Simulation summary

[an optimally tuned hybrid with spin-orbit coupling] calcite-type GaBO3 [R-3c], structure from r2SCAN relaxation: calculated direct band gap = 7.52 eV
[r2SCAN+rVV10] AgAl4Sb3Te2 [I-4m2]: calculated direct band gap = 1.16 eV
[HSE] LaCo3Cr4O12 [Im-3]: calculated direct band gap = 2.31 eV
[HSE] Cu2GaAlTe4 [I-4]: calculated direct band gap = 1.66 eV, bandgap calculated with spin–orbit coupling (SOC) = 1.34 eV; vs measured: Cu2GaAlTe4 (alloy, I-42d): band gap 1.42 eV (nanostructure), band gap 1.45 eV (nanostructure)
[r²SCAN] KHfO(AsO4) [C2/c]: calculated direct band gap = 3.75 eV, bandgap calculated with spin–orbit coupling (SOC) = 3.74 eV
[HSE] OsBeSi [Fdd2]: calculated direct band gap = 1.79 eV, bandgap calculated with spin–orbit coupling (SOC) = 1.60 eV
[HSE] Cu2TiV3(PO4)6 [P1]: calculated direct band gap = 0.53 eV
[HSE] SnO [Cmcm]: calculated direct band gap = 1.99 eV; vs measured: SnO (P4/nmm): smallest direct gap 2.27 eV
[RPBE] α-BeH2 [Ibam]: calculated direct band gap = 5.87 eV
[HSE] CdZnS2 [P3m1]: calculated direct band gap = 2.49 eV, bandgap calculated with spin–orbit coupling (SOC) = 2.48 eV
[HSE] LaDyO3 [Ia-3], random alloy (remark: 4f levels left out): calculated direct band gap = 5.25 eV, calculated band gap bowing parameter = 0.59 eV
[HSE] Rb3V2Cl2F5 [I4/mmm]: calculated direct band gap = 4.50 eV
[HSE] FrFe(SO4)2 [P-3]: calculated direct band gap = 3.71 eV, bandgap calculated with spin–orbit coupling (SOC) = 3.68 eV
[HSE] Na2TlGaF6 [R3]: calculated direct band gap = 6.04 eV, bandgap calculated with spin–orbit coupling (SOC) = 5.62 eV, calculated minimum direct band gap with spin-orbit coupling = 5.86 eV
[HSE] wurtzite GaN [P6_3mc], structure from r2SCAN relaxation: calculated direct band gap = 3.20 eV; vs measured: band gap 3.4 eV (hexagonal)
[HSE] Zn2In2O5 [P6_3/mmc]: calculated direct band gap = 2.44 eV, bandgap calculated with spin–orbit coupling (SOC) = 2.42 eV; vs measured: Zn2In2O5 (phase not stated): band gap 2.8 eV (n-type conducting)
[HSE] Li2AgI3 [Cc]: calculated direct band gap = 4.13 eV, bandgap calculated with spin–orbit coupling (SOC) = 3.86 eV, calculated minimum direct band gap with spin-orbit coupling = 3.86 eV
[HSE] Tl2MgCl3F [Immm]: calculated direct band gap = 3.40 eV, bandgap calculated with spin–orbit coupling (SOC) = 2.91 eV, calculated minimum direct band gap with spin-orbit coupling = 3.16 eV
[HSE] CuTi3Sn2(PO4)6 [P1]: calculated direct band gap = 3.64 eV, bandgap calculated with spin–orbit coupling (SOC) = 3.63 eV
[HSE] Cd2ZnSe3 [Imm2]: calculated direct band gap = 1.67 eV, bandgap calculated with spin–orbit coupling (SOC) = 1.55 eV; vs measured: Cd2ZnSe3 (alloy, P63mc): band gap 1.99 eV (295 K, photoluminescence)
[GW (G0W0 from r2SCAN)] NaErSe2 [R-3m] (remark: 4f levels left out): calculated direct band gap = 4.58 eV, Z factor at the valence band edge = 0.79, Z_CBM = 0.80
[HSE] clinopyroxene CaCoGe2O6: calculated direct band gap = 3.34 eV
[HSE] MgMnInCl5 [C2/c]: calculated direct band gap = 4.31 eV
[HISS] BeAl2O4 [Pnma], structure from r2SCAN relaxation: calculated direct band gap = 9.63 eV; vs measured: band gap 9.0 eV (single crystal, 300 K, estimate from VUV reflection and luminescence excitation spectra)
[HSE] NiGa2GeO6 [C2/c]: calculated direct band gap = 3.59 eV
[GW (G0W0 from r2SCAN)] Si2SeS3 [Cm]: calculated direct band gap = 4.85 eV, Z factor at the valence band edge = 0.78, Z_CBM = 0.81, bandgap calculated with spin–orbit coupling (SOC) = 4.51 eV, calculated minimum direct band gap with spin-orbit coupling = 4.85 eV
[HSE] SrMgNiF6 [P-31c]: calculated direct band gap = 6.64 eV
[HSE] NdSmCl3 [C2/m] (remark: 4f levels left out): calculated direct band gap = 1.15 eV
[HSE] LiAgAu2Ti2O6 [Ama2]: calculated direct band gap = 1.99 eV, bandgap calculated with spin–orbit coupling (SOC) = 1.83 eV
[HSE] Bi2Si2O7 [C2/m]: calculated direct band gap = 3.54 eV
[HSE] NaSe2 [I-42d]: calculated direct band gap = 2.10 eV, bandgap calculated with spin–orbit coupling (SOC) = 2.01 eV
[HSE] K2Mn3V2O8(CO3) [P6_3/m]: calculated direct band gap = 3.34 eV